DFT results

r²SCAN gives La$_7$Pt$_2$Ge$_2$ (space group Imm2, #44) a volume of 30 A^3/atom.
r²SCAN predicts that Zr$_2$TiPd$_3$ (space group Cmmm, #65) has a volume of 18 A^3/atom.
r²SCAN gives BaCa$_5$Zn$_4$ (space group P4/mmm, #123) a volume of 29 A^3/atom.
optB88-vdW gives Rb$_2$SnClBr$_5$ (space group I4mm, #107) a volume of 33 A^3/atom.
r2SCAN+U gives LuNi$_2$O$_5$ (space group Pbam, #55) a volume of 10 A^3/atom.
Experiment gives unstrained ZnSe (F-43m) a volume of 22.55 Å³/atom (diffraction). PET-OMAD-S (machine-learned potential) predicts that ZnSe (space group P3m1, #156) (+2% biaxial strain in the (0001) plane) has a volume of 23 A^3/atom.
LDA gives Ag$_2$ZnGeTe$_4$ (space group I$\bar{4}$2m, #121) a volume of 29 A^3/atom.
r2SCAN+SOC predicts that Sn3Ge2Si7 (space group P3m1) (-2% biaxial strain in the (11-20) plane) has a volume of 23 A^3/atom.